Simulation summary

| Crystal | Symmetry | System | Functional | Volume per atom [Å³ per atom] | lab value |
|---|---|---|---|---|---|
| Rb2AuF5 | P4/mmm | - | DFT (PBEsol) | 21 | - |
| Pd | - | +1.6% uniaxial strain parallel to [111] | DFT (r2SCAN) | 15 | unstrained Pd (Fm-3m): volume 14.71 Å³/atom (diffraction) |
| H$_4$Mg$_{10}$O$_{18}$Si$_3$ | Pnn2, #34 | - | HSE06+D3 | 9 | volume 8.94 Å³/atom (diffraction) |
| CoK$_2$O$_{10}$Si$_4$ | P$\bar{1}$, #2 | - | r2SCAN+U | 14 | - |
| CaAu4P2 | R-3m | - | hybrid DFT (HSE06) | 19 | - |
| K$_2$Y$_2$HfSe$_6$ (potassium yttrium hafnium selenide) | C2/m, #12 | - | r2SCAN+rVV10 | 30 | - |
| intermetallic CoNi$_8$ | I4/mmm, #139 | - | PET-OMat-S (machine-learned potential) | 11 | - |
| intermetallic Sr$_2$NiSn$_6$ | P$\bar{3}$m1, #164 | - | DFT (r2SCAN) | 26 | - |
| Ag$_2$GeSTe$_2$ | Cmc2$_1$, #36 | -0.8% uniaxial strain parallel to [100] | DFT (PBEsol) | 27 | - |
| Ge3O5 | P1 | - | DFT (r2SCAN) | 14 | - |
| Cr$_2$Mo$_4$O$_9$ (chromium molybdenum oxide) | P$\bar{3}$, #147 | - | r2SCAN+U | 11 | - |
| RhS$_5$Sb$_3$Se$_3$ | Cm, #8 | - | rev-vdW-DF2 | 23 | - |
| ScRhCoGe (scandium rhodium cobalt germanide) | F$\bar{4}$3m, #216 | at 15 gigapascals | DFT-LDA | 13 | - |
| Ag6P2O6SeS | R3 | - | DFT-LDA | 16 | - |
| ordered Cr$_2$Al$_{0.5}$Ga$_{0.5}$ | P4/nmm, #129 | 2:2 superlattice | DFT (r2SCAN) | 12 | - |
| Ru2Al3 | I4/mmm | - | r2SCAN-L | 14 | - |